Simulation summary

- Heusler HfPd2Al (Fm-3m), at 16 GPa: PET-OMAD-S (machine-learned potential) G<sub>VRH</sub> 37.75 GPa, Young's modulus (Voigt–Reuss–Hill average) 107.4 GPa, single-crystal elastic constant C11 261.8 GPa, single-crystal elastic constant C12 214.7 GPa, single-crystal elastic constant C44 51.85 GPa, ν<sub>VRH</sub> 0.422
- rhombohedral AgBiSe2 (R-3m): r2SCAN+rVV10 ρ 8.08 g/cc, formation energy with respect to competing phases -10 meV atom⁻¹, cohesion energy 3.11 eV/atom [expt.: AgBiSe2 (P-3m1): density 7.95 g/cm³ (300 K, X-ray density)]
- cubic Ag<sub>3</sub>Sn (Pm-3m, no. 221): GGA-PBE E<sub>f</sub> 0.00 eV/atom [expt.: Ag3Sn (Pmmn): formation enthalpy -16.8 kJ/mol (298 K)]
- monoclinic AgRuF<sub>7</sub> (C2/c, no. 15): r²SCAN V/N 16.3 Å³ per atom [expt.: AgRuF7 (P21/c): volume 14.41 Å³/atom (diffraction)]
- rock-salt lithium chloride (Fm-3m, no. 225), under biaxial strain of +3.6% in the (001) plane: GGA-PBE theoretical direct band gap 5.981 eV [expt.: unstrained LiCl (rock salt, Fm-3m): band gap 9.4 eV (mostly low-temperature values)]
- LiTbO2 (C2/m): HSE (remark: 4f levels left out) theoretical bandgap 5.84 eV
- rhombohedral cadmium(II) chloride(0001) (R-3m, no. 166): r2SCAN+rVV10 surface ionization potential (semilocal DFT) 8.26 eV, surface semilocal EA 4.15 eV
- MnPtBr6 (R-3): r2SCAN+U+rVV10 CBM effective mass 2.23 m_e
- hexagonal MoRh<sub>3</sub> (P-6m2, no. 187): GGA-PBEsol basal-plane ρ<sub>e</sub>-ph at 300 K 12.44 micro-ohm cm, phonon-induced electrical resistivity in the c direction at 300 K 26.28 micro-ohm cm, EPC constant λ 0.489, electronic mean free path at T = 300 K 4.980 nm
- monoclinic RbSiF<sub>5</sub> (Pc, no. 7): PBE0 theoretical lowest direct bandgap 10.26 eV, ρ 3.27 g/cc, formation energy with respect to competing phases 18 meV atom⁻¹
- tetragonal Sr<sub>2</sub>MnNbO<sub>6</sub> (I4/m, no. 87): r2SCAN+U lower of the donor d fraction at the top of the valence band and the acceptor d fraction at the bottom of the conduction band 15 %
- hexagonal cadmium(II) sulfide (P6<sub>3</sub>mc, no. 186): GGA-PBEsol (remark: without LO-TO splitting) highest Γ-point phonon frequency 297 cm^-1 [expt.: CdS (F-43m): highest zone-centre phonon 246 cm⁻¹ (film, 4.1 nm, 100 K, in situ resonant Raman)]
- rock-salt lead(II) selenide (Fm-3m, no. 225), P = 2 GPa: r2SCAN+rVV10 V/N 28.1 Å³ per atom [expt.: PbSe (Fm-3m) at ambient pressure: volume 28.67 Å³/atom (298 K, diffraction)]
- TlCd2AuTe3 (P6_3/mmc): r2SCAN+rVV10 ρ 7.43 g/cc, formation energy with respect to competing phases 89 meV atom⁻¹, cohesion energy 2.63 eV/atom, DOS at the Fermi level 0.08 per eV per atom
- tetragonal NiPdGe (P4/nmm, no. 129): GGA-PBE (remark: doubtful: it includes the strain energy of another functional's geometry) E<sub>f</sub> -0.40 eV/atom
- orthorhombic RbSrBi (Pnma, no. 62): r²SCAN E<sub>f</sub> -0.88 eV/atom
- tetragonal Y<sub>2</sub>Au<sub>2</sub>Tl (P4/mbm, no. 127): r²SCAN net spin moment 0.00 μ_B/atom
- α-aluminum trifluoride: GGA-PBEsol a-axis length 4.946 Å, c lattice constant 12.51 Å, ρ 3.157 g/cc, average nearest-neighbor distance ⟨d<sub>NN</sub>⟩ 1.808 Å [expt.: a = 4.92, c = 12.48 Å (D0_14), density 3.2 g/cm³]
- ordered GaSe<sub>0.5</sub>S<sub>0.5</sub>, nanosheet, bilayer, one layer rotated by 180°, Se directly above S: PBE+D3(BJ) interlayer binding energy E<sub>b</sub> of the two sheets 0.192 J m-2
- cubic Nb<sub>6</sub>PdHg (Pm-3, no. 200): LDA net spin moment 0.00 μ_B/atom
- hexagonal sodium hydrogen phosphoramidate (P6<sub>3</sub>, no. 173): r²SCAN ρ 2.31 g/cc, formation energy with respect to competing phases -19 meV atom⁻¹, cohesion energy 4.29 eV/atom
- monoclinic La<sub>4</sub>Co<sub>4</sub>O<sub>11</sub> (Pm, no. 6): r2SCAN+U maximum local magnetic moment 2.47 μ_B, magnetisation μ<sub>0M</sub> 0.00 T, energy change from FM to the most stable non-FM ordering -35 meV per magnetic atom
- Nb4Co4Si7 (I4/mmm): r²SCAN V/N 12.9 Å³ per atom
- YPtP (P63/mmc): r²SCAN ρ 9.17 g/cc, formation energy with respect to competing phases 9 meV atom⁻¹, cohesion energy 5.90 eV/atom, DOS at the Fermi level 0.42 per eV per atom